Crystal & Space group & System & Method & Remark & Result & lab value \\
\hline
cubic Rb2NaAgF6 & Fm-3m & - & r²SCAN & - & energy above the hull (EAH) 0.0 meV/atom; crystal binding energy relative to isolated atoms 3.44 eV atom⁻¹; volumetric mass density 4.32 g cm⁻³ & - \\
Ba6Te5Se & C2/m & holes & r²SCAN with spin–orbit coupling & - & S (900 K, doping 1e+18 cm⁻³) 658 μV K⁻¹; S (900 K, doping 1e+19 cm⁻³) 460 μV K⁻¹; S (900 K, doping 1e+20 cm⁻³) 268 μV K⁻¹; S (900 K, doping 1e+21 cm⁻³) 107 μV K⁻¹ & - \\
tetragonal ordered Ga0.8Al0.2N & I-4 & - & r²SCAN & - & softest optical mode frequency at q = 0 (negative if unstable) 198.3 cm^-1; directionally averaged lattice thermal conductivity κ_L at 300 K 114.2 W/(m·K); κ_L (⊥ c, 300 K) 117.0 W/(m·K); c-axis component of the lattice thermal conductivity tensor at 300 K 108.7 W/(m·K); average lattice thermal conductivity of the isotopically pure crystal at 300 K 122.7 W/(m·K) & - \\
HfZrSn4 & Amm2 & - & r²SCAN & - & calculated electronic band gap 0.00 eV & - \\
orthorhombic ordered Fe3Ga1.5Al0.5V & Immm & - & r²SCAN & doubtful & ΔH_f -0.09 eV atom⁻¹ & - \\
tetragonal Mg2CuIn8 & P4/mmm & - & r²SCAN & - & magnetic moment 0.00 μB per atom & - \\
rhombohedral Rb3CeSc3Se8 & R-3m & - & r²SCAN+rVV10 & - & occupation n_4p per Rb atom 6.0; rubidium 4p band centre (filled states only, valence band top at zero) -10.65 eV; occupation n_5d per Ce atom 2.2; occupation n_4f per Ce atom 1.0; cerium 4f band centre (filled states only, valence band top at zero) -0.65 eV; occupation n_3d per Sc atom 1.6 & - \\
monoclinic Li3BN2 & P2_1/c & missing N atom (VN), 4e site (0.49, 0.2, 0.13) & r²SCAN with HSE06 band edges & further charges may be stable & zero-phonon line (ZPL) for hole capture at q = 0 3.52 eV; reorganization energy for hole capture by the q = 0 defect 0.99 eV; mean energy of the phonons coupled to hole capture by a centre of charge 0 79 meV; lower limit of the Huang-Rhys parameter for hole capture at q = 0 12.5; classical hole capture barrier from the configuration coordinate diagram (initial charge 0) 1.62 eV; peak emission energy E_em for hole capture at charge 0 (if radiative) 2.53 eV & - \\
monoclinic C6NH6Br3 & P2_1/m & -3% isotropic strain within the (001) plane & vdW-DF-cx & - & calculated min. direct gap 3.461 eV & - \\
amorphous La2O3-Ta2O5-Nb2O5 (molar ratio 40:36:24) & - & - & r²SCAN & a learned potential made the glass & zero-frequency dielectric constant 20.130 & - \\
hexagonal Zr4ZnGeC2 & P-6m2 & - & r²SCAN & - & occupation n_4p per Ge atom 2.8; centroid of the occupied Ge 4p PDOS (E_F = 0) -2.62 eV; occupation n_2p per C atom 3.3; centroid of the occupied C 2p PDOS (E_F = 0) -3.17 eV & - \\
zinc-blende GaSb & F-43m & Ga 2p3/2 core electrons & HSE06 & - & core-level-to-VBM binding energy difference 1113.93 eV & - \\
4H-SnS2 & P63mc & Ti on Sn's site & r²SCAN+rVV10, against HSE06's band edges & - & donor ionization energy 1.59 eV; acceptor transition level relative to the valence band maximum 1.85 eV; energy separation between the deepest defect level and the nearest band edge 0.56 eV & - \\
Immm V3B4(001)/P6_3mc AlN(10-10) interface & - & - & r²SCAN+rVV10 & this method failed a lab check: work of separation & separation work 2.81 J/m2 & - \\
YZrCu2Sn2 & P-6m2 & - & r²SCAN & - & ΔH_f -0.54 eV atom⁻¹ & - \\
Na2SbB3O8 & P21/c & - & r²SCAN & - & volume 11.0 Å³ per atom & volume = 11.00 Å³/atom (293 K, diffraction) \\
rhombohedral ZnSn(BO3)2 & R-3 & - & r²SCAN & - & maximum phonon wavenumber 1402 cm^-1; highest LO phonon frequency at Γ 1402 cm^-1; arithmetic mean of the phonon frequencies 536 cm^-1; Debye temperature from the mean phonon frequency 1028 K; largest phonon band gap 283 cm^-1; E_ZPE 99.6 meV/atom & - \\
orthorhombic Mg2Ga & Cmcm & - & r²SCAN & - & volume 19.7 Å³ per atom & Mg2Ga (P-62c): volume = 20.15 Å³/atom (diffraction) \\
monoclinic C3H9ClPb & P2_1/m & under 4 GPa & r²SCAN+D3(BJ) & doubtful & harmonic average of the effective mass of holes over crystal directions 1.982 m_0 & - \\
orthorhombic Mg3MnO4 & Pmmm & +0.8% isotropic strain within the (010) plane & rigid-ion Morse (force field) & - & total energy per atom referenced to zero strain 1.160 meV/atom; avg. in-plane stress (+ = tension) 2.313 GPa & - \\
rhombohedral Li2Ca2MgSn2Te6 & R3m & H interstitial (H_i) & the study of a defect (r²SCAN+rVV10, against HSE06's band edges) & - & ΔH_f of the defect at E_F = E_VBM + E_g/2 in its most favorable growth limit 1.46 eV & - \\
monoclinic Ti5NbC3 & C2/m & - & r²SCAN & - & magnetic moment 0.00 μB per atom & - \\
rhombohedral K3Na3VI8 & R-3m & - & r²SCAN+U+rVV10 & - & nearest-neighbour V–I distance 2.93 Å; nearest-neighbour Na–I distance 3.19 Å; nearest-neighbour K–I distance 3.44 Å & - \\
monoclinic Y2UC3 & C2/m & - & HSE06 & - & calculated E_g^dir 0.52 eV; volumetric mass density 7.92 g cm⁻³; energy above the convex hull of competing phases 6 meV/atom & - \\
orthorhombic BaCu2TiS4 & I222 & - & r²SCAN & - & electron m* (∥ c) 0.95 m_0; electron effective mass along the a axis 1.4 m_0; effective mass of electrons along the crystallographic b axis 5.3 m_0 & - \\
monoclinic ordered CuIn0.5Al0.5SeS & C2 & - & r²SCAN & - & occupation n_3d per Cu atom 9.8; copper 3d band centre (filled states only, valence band top at zero) -1.59 eV; occupation n_5s per In atom 1.0; indium 5s band centre (filled states only, valence band top at zero) -6.87 eV; occupation n_5p per In atom 1.5; occupation n_3p per Al atom 1.6 & - \\
monoclinic Mg5MnSe6 & C2/m & - & r²SCAN and PBEsol+U & - & frequency of the strongest IR mode 183 cm^-1; intensity of the strongest IR band 1187 km/mol; total infrared intensity 5356 km/mol; ω_LO,max 320 cm^-1 & - \\
HfCo3B2 & P6/mmm & (0001) surface, ending in 3 Co over HfB2 & r²SCAN & - & work function Φ 4.91 eV & - \\
Rb2PaPuO6 & P4/mmm & - & r²SCAN & - & ΔH_f -3.04 eV atom⁻¹ & - \\
hexagonal Na6MgS4 & P6_3mc & Na on the Mg site (NaMg), Δμ at the growth limit of lowest defect ΔH_f & r²SCAN with HSE06 band edges & - & ΔE_f(q = +1) with the Fermi energy at the VBM 0.88 eV; ΔE_f(q = 0) with the Fermi energy at the VBM 1.23 eV; ΔE_f(q = -1) with the Fermi energy at the VBM 2.36 eV & - \\
beta-K2SO4 & - & - & HSE06 & - & ε_∞ 2.24; refractive index (RI) 1.50; birefringence 0.006; R (below E_g) 0.039; electronic polarizability 7.48 Å³ per formula unit & refractive index = 1.495 (at 589 nm), size of the birefringence = 0.004 \\
rhombohedral CdPb2As2 & R-3m & using the CdSn2As2 cell parameters & r²SCAN+rVV10 & - & softest optical mode frequency at q = 0 (negative if unstable) 58.74 cm^-1 & - \\